Simulation summary

## NiTiO3 [R3c]
r2SCAN meta-GGA results
net magnetization: 0.00 μB per atom
expt.: NiTiO3 (R-3): saturation moment per atom = 0.446 μB (in a saturating field, 1.5 K, pulsed-field magnetisation)

## LiIr3 [Imm2]
r2SCAN meta-GGA results
net magnetization: 0.00 μB per atom

## TiVN2 [P63/mmc, hexagonal]
r2SCAN meta-GGA results
net magnetization: 0.00 μB per atom

## Mn2PtAl [I4/mmm, tetragonal]
r2SCAN meta-GGA results
net magnetization: 0.00 μB per atom